{"formula": "B1 BaSe", "case": "+3.6% uniaxial strain along [111]", "xc": "r2SCAN", "directional harmonic mean hole mass ⟨1/mh*⟩⁻¹ [m_e]": 0.538, "strain energy [meV per atom]": 6.627, "uniaxial tensile stress (negative in compression) [GPa]": 1.667}
{"formula": "TiSiC₂", "sg": "P-4m2", "case": "-2% biaxial strain in the (110) plane", "xc": "PBEsol on HSE06 bands + spin-orbit coupling", "mean mobility of electrons over crystal directions at 300 K [cm² V⁻¹ s⁻¹]": 28.87, "electron mobility (strain-plane average, 300 K) [cm² V⁻¹ s⁻¹]": 19.78, "cross-plane electron mobility (normal to the strained plane, 300 K) [cm² V⁻¹ s⁻¹]": 47.04, "p-type carrier mobility at 300 K (orientational average) [cm² V⁻¹ s⁻¹]": 388.8, "mean in-plane hole mobility at 300 K (plane of strain) [cm² V⁻¹ s⁻¹]": 347.0, "300 K hole mobility in the direction normal to the strained plane [cm² V⁻¹ s⁻¹]": 472.3}
{"formula": "perovskite CaMoO₃", "xc": "PBE", "volume per atom [A^3/atom]": 12.0, "lab value": "volume 11.84 Å³/atom (diffraction)"}
{"formula": "RbSnBr₃", "sg": "R-3", "xc": "r2SCAN+rVV10", "volume per atom [A^3/atom]": 40.8}
{"formula": "Ti5Mo2C3N4", "sg": "R3m", "xc": "r2SCAN", "ρ [g/cm^3]": 6.32, "energy above the lowest-energy combination of other phases [meV per atom]": 22, "energy of cohesion [eV/atom]": 6.77, "total DOS at the Fermi energy [per eV per atom]": 0.24}
{"formula": "PdMoF₅", "sg": "Amm2", "xc": "r2SCAN+U", "ρ [g/cm^3]": 4.21, "energy above the lowest-energy combination of other phases [meV per atom]": 167}
{"formula": "solid solution of 50 mol% WS₂ in MoS₂, Nb-doped at a level of 10^20.63 cm⁻³, grown under hydrogen (10^−3.5 bar, 900 °C, anion share 0.75) and thermally annealed at 425 °C", "xc": "r2SCAN", "remark": "hydrogen from H2 or its compound with the anion, whichever gives it the lower chemical potential; in holes, at the solubility limit", "base-10 logarithm of the doping limit per cm³": 20.72}
{"formula": "F–Si–S–Si–OH dimers", "xc": "PBE", "destabilisation due to strain and steric congestion [eV per dimer]": 0.31, "ionization energy [eV]": 5.49}
{"formula": "SnPbSSe", "sg": "R3m", "xc": "GW (G0W0 from PBE)", "computed bandgap [eV]": 0.23}
{"formula": "ScMgPt₂", "sg": "P4/mmm", "xc": "r2SCAN", "ΔEf [eV/atom]": -1.14}
{"formula": "BaLuCuS₃", "sg": "Cmcm", "xc": "r2SCAN", "ΔEf [eV/atom]": -1.96}
{"formula": "CaCoC", "sg": "P4₂/mmc", "xc": "r2SCAN", "ρ [g/cm^3]": 3.77, "energy of cohesion [eV/atom]": 4.73, "total DOS at the Fermi energy [per eV per atom]": 0.026}